Calculated properties

When trigonal CaSiTeO6 (space group P312, trigonal) is calculated with r²SCAN, the average volume per atom is 11.8 A^3/atom.

We ran PBEsol on CaPb2Se3 (space group Immm) and found that its average volume per atom is 27.6 A^3/atom.

We ran optB88-vdW on rhombohedral CaAgSeCl (space group R-3m, rhombohedral) ((0001) biaxial strain, ε = -1.5%) and found that its average volume per atom is 24.1 A^3/atom.

We ran PET-OMat-S (machine-learned potential) on orthorhombic HfZrCoNi (space group Amm2, orthorhombic) ((001) biaxial strain, ε = +2%) and found that its average volume per atom is 16.4 A^3/atom.

We ran r²SCAN on rhombohedral SmScP2 (space group R-3m, rhombohedral) and found that its average volume per atom is 21.9 A^3/atom.

When Ta4Os2NiPdSn4 (space group I-4) (+3% biaxial strain in the (001) plane) is calculated with HSE06, the average volume per atom is 19.9 A^3/atom.

We ran r²SCAN+U+rVV10 on trigonal FeNpI6 (space group P-31m, trigonal) and found that its average volume per atom is 39.6 A^3/atom.

When Heusler MgNi2In (space group Fm-3m) is calculated with HSE06, the average volume per atom is 14.4 A^3/atom.

We ran r²SCAN on rhombohedral AgCrSe2 (space group R3m, rhombohedral) and found that its average volume per atom is 21.2 A^3/atom. In experiments on it, the volume is 20.74 Å³/atom (300 K, diffraction).

When C3H6N6O5 (space group P21/c) is calculated with r²SCAN+rVV10, the average volume per atom is 9.3 A^3/atom. Measurements on it find a volume of 9.64 Å³/atom (173 K, diffraction).

When tetragonal Tl2CaGeS4 (space group I-42m, tetragonal) is calculated with PBEsol, the average volume per atom is 24.4 A^3/atom.

When Na2Mg3F8 (space group Cmcm) is calculated with r²SCAN+rVV10, the average volume per atom is 11.4 A^3/atom.

When Ru3PtGa4 (space group Pmmm) is calculated with r²SCAN, the average volume per atom is 13.7 A^3/atom.

We ran r²SCAN on orthorhombic SrY2O4 (space group Cmcm, orthorhombic) and found that its average volume per atom is 14.9 A^3/atom. When SrY2O4 (Pnma) is measured, the volume is 14.58 Å³/atom (diffraction).

When cubic K3SbS4 (space group I-43m, cubic) is calculated with r²SCAN+rVV10, the average volume per atom is 28.0 A^3/atom. When K3SbS4 (Cmc21) is measured, the volume is 29.12 Å³/atom (diffraction).

We ran r²SCAN on monoclinic CuAl (space group C2/m, monoclinic) and found that its average volume per atom is 13.1 A^3/atom.

We ran HSE06 on tetragonal Rb4TlBr5 (space group I4, tetragonal) and found that its average volume per atom is 41.6 A^3/atom.

We ran MEAM (force field) on WNi3 (space group P63/mmc) and found that its average volume per atom is 11.8 A^3/atom.

When tetragonal Ti2TaZn (space group P4/mmm, tetragonal) is calculated with r²SCAN, the average volume per atom is 16.2 A^3/atom.

We ran r²SCAN on hexagonal Nb4AuInC2 (space group P-6m2, hexagonal) and found that its average volume per atom is 15.4 A^3/atom.

When the random-alloy phase of (BixCr1−x)2Te3 (x = 0.875) (space group R-3m, rhombohedral) is calculated with r²SCAN+rVV10, the average volume per atom is 34.0 A^3/atom.

When orthorhombic Sc4As3S (space group Cmmm, orthorhombic) ((001) biaxial strain, ε = +2%) is calculated with HSE06, the average volume per atom is 20.3 A^3/atom.

When tetragonal Ag2In (space group I4/mmm, tetragonal) is calculated with r²SCAN, the average volume per atom is 19.1 A^3/atom.

We ran r²SCAN on monoclinic ZrTa2Mo2C5 (space group C2/m, monoclinic) and found that its average volume per atom is 11.3 A^3/atom.

We ran WC on rhombohedral YRhH6 (space group R-3m, rhombohedral) ([0001] axis strained uniaxially by -3%) and found that its average volume per atom is 7.8 A^3/atom.

When a random alloy of ZnVCrO4 (space group I41/a) is calculated with r²SCAN+U, the average volume per atom is 10.5 A^3/atom.

When cubic In2Ge2O7 (space group Fd-3m, cubic) is calculated with HSE06, the average volume per atom is 10.4 A^3/atom. Experimentally, In2Ge2O7 (C2/m) has a volume of 12.73 Å³/atom (300 K, diffraction).

When monoclinic WPt5 (space group P2/m, monoclinic) is calculated with MACE-MPA-0 (machine-learned potential), the average volume per atom is 15.6 A^3/atom.

We ran SevenNet-0 (machine-learned potential) on ScZrCo2 (space group Fm-3m) and found that its average volume per atom is 15.9 A^3/atom.

When HgS (space group C2) is calculated with MACE-MPA-0+D3(BJ) (machine-learned potential), the average volume per atom is 23.9 A^3/atom. As measured, HgS (F-43m) has a volume of 25.05 Å³/atom (diffraction).

When cubic MgScZn2 (space group Fm-3m, cubic) is calculated with LDA, the average volume per atom is 16.3 A^3/atom.

When cubic Cs3InBr6 (space group Fm-3m, cubic) is calculated with LDA, the average volume per atom is 40.4 A^3/atom.